Calculated properties

| compound | space group | theory | result | experiment |
|---|---|---|---|---|
| CsB₃H₈ (cesium octahydridotriborate) | Cmcm, orthorhombic | HSE | optical dielectric constant 2.47; refractive index 1.57; optical birefringence 0.048; sub-gap reflectivity R 0.049; electronic polarizability 11.0 Å³ per formula unit | - |
| TeO₂ (tellurium(IV) oxide) | Ima2, orthorhombic | HSE | optical dielectric constant 4.23; refractive index 2.06; optical birefringence 0.348; sub-gap reflectivity R 0.120; electronic polarizability 6.28 Å³ per formula unit | TeO2 (alpha, tetragonal paratellurite, P41212): electronic permittivity 5.38 (single crystal, along c, 300 K, FT-IR reflectance); TeO2 (phase not stated): refractive index 2.26 (at 633 nm, circularly polarised light); TeO2 (tellurite, Pbca): size of the birefringence 0.35 (single crystal, at 671 nm) |
| NaCrF₆ | Pnma, orthorhombic | HSE | optical dielectric constant 2.33; refractive index 1.53; optical birefringence 0.025; sub-gap reflectivity R 0.044; electronic polarizability 7.67 Å³ per formula unit | - |
| Bi2MgHfO6 | R3 | r²SCAN | optical dielectric constant 5.16; ε_ion 30.4; refractive index 2.27; optical birefringence 0.057; sub-gap reflectivity R 0.151; electronic polarizability 18.8 Å³ per formula unit | - |
| LaBiO₄ | C2/c, monoclinic | HSE | optical dielectric constant 4.61; refractive index 2.15; optical birefringence 0.160; sub-gap reflectivity R 0.133; electronic polarizability 11.6 Å³ per formula unit | - |
| DyP₅ | P2₁/m, monoclinic | HSE | optical dielectric constant 10.5; refractive index 3.25; optical birefringence 0.178; sub-gap reflectivity R 0.280; electronic polarizability 22.2 Å³ per formula unit | - |
| Cs₁₁BaYZr₅As₁₂ | P1, triclinic | r²SCAN | optical dielectric constant 6.01; lowest optical phonon frequency at Γ 18 cm⁻¹; top of the phonon spectrum at Γ with the LO–TO correction applied 282 cm⁻¹ | - |
| Cs₂VF₆ | Cmcm, orthorhombic | HSE | optical dielectric constant 2.33; refractive index 1.53; optical birefringence 0.019; sub-gap reflectivity R 0.043; electronic polarizability 12.1 Å³ per formula unit | - |
| simmonsite (Na₂LiAlF₆) | - | HSE | optical dielectric constant 1.87; refractive index 1.37; optical birefringence 0.001; sub-gap reflectivity R 0.024; electronic polarizability 5.57 Å³ per formula unit | - |
| AlNbO₄ (aluminum orthoniobate) | Pnc2, orthorhombic | r²SCAN | optical dielectric constant 4.68; ε_ion 18.1; refractive index 2.16; optical birefringence 0.139; sub-gap reflectivity R 0.135; electronic polarizability 7.96 Å³ per formula unit | - |
| 8H hexagonal perovskite LiBa₄Ta₃O₁₂ | - | revPBE | optical dielectric constant 4.58 | - |
| B8 baria | - | r²SCAN | optical dielectric constant 4.18; ε_ion 19.2; refractive index 2.04; optical birefringence 0.046; sub-gap reflectivity R 0.118; electronic polarizability 5.05 Å³ per formula unit | BaO (Fm-3m): electronic permittivity 4 (square of refractive index); BaO (rock-salt, Fm-3m): refractive index 1.98 (at 589 nm) |
| CaIn₂As₂O₇ | R32, rhombohedral | HSE | optical dielectric constant 3.10; refractive index 1.76; optical birefringence 0.108; sub-gap reflectivity R 0.076; electronic polarizability 20.6 Å³ per formula unit | - |
| Sr₃ScP₃ | Pnma, orthorhombic | r2SCAN and r2SCAN+rVV10 | optical dielectric constant 7.08; ε_ion 7.77; refractive index 2.66; optical birefringence 0.041; sub-gap reflectivity R 0.206; electronic polarizability 30.9 Å³ per formula unit | - |
| BaLaAgTeSe2 | Cmcm | HSE | optical dielectric constant 6.28; refractive index 2.51; optical birefringence 0.176; sub-gap reflectivity R 0.184; electronic polarizability 28.6 Å³ per formula unit | - |
| Ba₃MnNb₂O₉ (barium manganese niobate) | P-3m1, trigonal | HSE | optical dielectric constant 4.49; refractive index 2.12; optical birefringence 0.025; sub-gap reflectivity R 0.129; electronic polarizability 27.1 Å³ per formula unit | - |